DFT results

Cu₂ZrTeSeS [C2/m] by r2SCAN -> rms displacement of Te along the a axis at 298 K 0.091 Å, root mean square displacement (RMSD) of Te along the crystallographic b axis at 298 K 0.091 Å, 298 K rms displacement ⟨u_c²⟩^(1/2) of tellurium atoms 0.092 Å, rms displacement of Se along the a axis at 298 K 0.102 Å, root mean square displacement (RMSD) of Se along the crystallographic b axis at 298 K 0.095 Å, 298 K rms displacement ⟨u_c²⟩^(1/2) of selenium atoms 0.107 Å
beta-stannous sulfide, interstitial copper (Cuᵢ) by a hydrogen-like model (on r²SCAN+rVV10's band mass) (remark: a hydrogen-like estimate) -> depth of the donor charge transition level from the CBM 0.00 eV, min(ET − EV, EC − ET) for the deepest defect level 0.00 eV
CaO₄Cl₂ [Ccce], two-dimensional structure, layer number N = 1 by LDA (remark: doubtful) -> hole conductivity effective mass (directional harmonic mean) 3.858 m_e
RuIr₂CuAl₄ [P4mm] by PBEsol -> calculated bandgap energy 0.00 eV
AuTe₂S [P-1], temp. 300 K by r²SCAN+rVV10 (remark: metallic, and in good metals electrons carry most of the heat; the lattice part leaves out scattering by electrons, so may be too high) -> phonon thermal conductivity 0.96 W m-1 K-1, kL (no isotope scattering) 0.96 W m-1 K-1, lattice thermal conductivity at a grain size of 100 nm 0.83 W m-1 K-1, thermal diffusivity due to phonons 0.64 mm²/s, isochoric volumetric heat capacity 1.50 MJ/(m³ K), anharmonic phonon linewidth as a percentage of phonon frequency (weighted by heat capacity) 4.5
Sc₆Te₃Se₂S [C2/m] by r2SCAN -> elastic tensor component C11 131 GPa, elastic tensor component C12 40.1 GPa, elastic tensor component C13 51.5 GPa, elastic tensor component C22 129 GPa, elastic tensor component C23 51.1 GPa, elastic tensor component C33 130 GPa
Ti₂CuZn [I4/mmm] by PBEsol -> lowest zone-center optical phonon frequency (negative if imaginary) 160.1 1/cm
PbZrS₃ [Pnma], temp. 300 K by r2SCAN -> force from third-order IFCs as % of that from second-order IFCs at classical thermal displacements 18, percentage contribution of four-phonon processes to the scattering of heat-carrying phonons 17, off-diagonal contribution to lattice thermal conductivity in percent 13
ordered CdGe₀.₅Si₀.₅P₂ [I-4] by r2SCAN -> volume 21.8 Å³/atom
AgCd2GaSe4 [Cm] by r²SCAN+rVV10 -> volume 26.4 Å³/atom
Sc6MgHf [P4/mmm] by r2SCAN -> D(EF) with spin-orbit interaction 1.02 per eV per atom, cohesive energy per atom with spin-orbit coupling (SOC) 3.91 eV/atom
ZrFe₃Ge₂ [P6₃/mmc] by r2SCAN -> shear elastic modulus 59 GPa, Young modulus 155 GPa
ScCo4B4 [P42/nmc] by r2SCAN -> total magnetic moment per atom 0.00 μ_B/atom
N2O [Pnma], +2.25% shear strain between [001] and [100] by r²SCAN+D3(BJ) (remark: doubtful) -> hole conductivity effective mass (directional harmonic mean) 3.447 m_e
cubic aluminum monophosphide, cobalt-for-aluminum substitution (Co_Al) by HSE06 -> (1−/0) defect level above the top of the valence band 0.58 eV, (1−/0) defect level below the bottom of the conduction band 1.71 eV
La₂AgGa₃ [Fmmm] by r2SCAN -> average Bader volume per La atom 23.9 Å³, average Bader volume per Ag atom 25.1 Å³, average Bader volume per Ga atom 24.1 Å³
KLiInAs₂ [C2/m] by r²SCAN+rVV10 -> average Bader volume per K atom 21.5 Å³, average Bader volume per Li atom 3.9 Å³, average Bader volume per In atom 24.3 Å³, average Bader volume per As atom 37.2 Å³
NaAlSe₂ [C2/c] by r2SCAN -> dNN(Al–Se) 2.38 Å, dNN(Na–Se) 2.98 Å
K₂ZnSb(SH)S₃ [P-1], fluorine-for-sulfur substitution (F_S), Wyckoff 2i, x = 0.22, y = 0.61, z = 0.95, at equilibrium with the decomposition phases by r²SCAN with HSE06 band edges -> E_form (EF at midgap) 1.61 eV
YScAu₆ [C2/m] by r2SCAN -> density of states at the Fermi level 0.43 per eV per atom
Sc₃ZrO [Cm] by r2SCAN -> shear elastic modulus 48.8 GPa, Young modulus 124 GPa, transverse contraction ratio 0.27, mass density 4.19 g/cm^3, bulk modulus (K) 89.9 GPa, universal anisotropy factor AU 0.11
LiNCO [Cmcm] by MACE-MPA-0+D3(BJ) (machine-learned potential) (remark: doubtful: it relaxed to a cell whose proportions differ from the given one's by over 8%) -> formation energy from the elements -1.07 eV/atom
Ce₂OSBr₂ [Pmc2₁] by r²SCAN+rVV10 (remark: One compound that might be among its lowest competing phases, Ce10OS14 (from the Materials Project, space group I4_1/acd, with 100 atoms in its primitive cell), went uncalculated, so the energy above the hull may be too low) -> energy above the hull (EAH) 80 meV/atom
ScIrPtIn [I-4m2] by r2SCAN -> D(EF) with spin-orbit interaction 0.25 per eV per atom